{"compound": "C12H12Br4N2O4", "space_group": "C2/c", "method": "r2SCAN+rVV10", "volume [Å³/atom]": 11.3}
{"compound": "Hf2TiSe4Te2", "space_group": "C2/m", "method": "r2SCAN+D3(BJ)-ATM+SOC", "volume [Å³/atom]": 26.5}
{"compound": "KTi2V3O12", "space_group": "R-3c", "method": "r²SCAN", "volume [Å³/atom]": 15.2}
{"compound": "Zr2Ru3PdSi3", "space_group": "Amm2", "method": "PET-OMAD-S (machine-learned potential)", "volume [Å³/atom]": 14.9}
{"compound": "Sc5Mn", "space_group": "C2/m", "method": "r²SCAN", "volume [Å³/atom]": 23.1}
{"compound": "In3Zr3TiS8", "space_group": "R-3m", "method": "r²SCAN", "volume [Å³/atom]": 23.3}
{"compound": "L10 CoPt", "space_group": "P4/mmm", "system": "+0.5% uniaxial strain parallel to [001]", "method": "PBEsol", "volume [Å³/atom]": 13.0, "lab value": "unstrained CoPt (P4/mmm): volume 13.34 Å³/atom (diffraction)"}
{"compound": "Sc2MnFe5B2", "space_group": "P4/mbm", "method": "r²SCAN", "volume [Å³/atom]": 12.0}
{"compound": "BaYSe2F", "space_group": "P4/mmm", "method": "r2SCAN+rVV10", "volume [Å³/atom]": 26.8}
{"compound": "YbAgBi", "space_group": "P63mc", "method": "r2SCAN+rVV10", "volume [Å³/atom]": 25.4}
{"compound": "Y2Cu2Sn", "space_group": "Immm", "method": "r²SCAN", "volume [Å³/atom]": 21.1}
{"compound": "ScRhZn2", "space_group": "I4/mmm", "method": "r²SCAN", "volume [Å³/atom]": 15.2}
{"compound": "TiTcCoSn", "space_group": "F-43m", "method": "PBEsol", "volume [Å³/atom]": 14.5}
{"compound": "Y12Co5Ag", "space_group": "Immm", "method": "r²SCAN", "volume [Å³/atom]": 24.6}
{"compound": "NaBa2Fe2N3", "space_group": "C2/c", "method": "HSE06", "volume [Å³/atom]": 18.5}
{"compound": "La2SiAt2", "space_group": "P-3m1", "method": "r2SCAN+rVV10", "volume [Å³/atom]": 38.9}
{"compound": "Cu7Si", "space_group": "Fm-3m", "method": "r²SCAN", "volume [Å³/atom]": 11.5}
{"compound": "Ca2HgO3", "space_group": "Immm", "method": "PBEsol", "volume [Å³/atom]": 13.7}
{"compound": "RbLiBeTe2", "space_group": "Cmme", "method": "r2SCAN+rVV10", "volume [Å³/atom]": 27.9}
{"compound": "Li3VSe4", "space_group": "I-42m", "method": "r²SCAN", "volume [Å³/atom]": 23.9}
{"compound": "Sc2CuAu2ZnAl2", "space_group": "P-4m2", "method": "r²SCAN", "volume [Å³/atom]": 16.5}
{"compound": "Pu(NO2)3", "space_group": "R3m", "method": "r²SCAN", "volume [Å³/atom]": 12.5}
{"compound": "TaNb", "space_group": "Pm-3m", "method": "r²SCAN", "volume [Å³/atom]": 18.1}
{"compound": "Mg3Al2Si6O18", "space_group": "Cccm", "method": "r²SCAN", "volume [Å³/atom]": 13.2}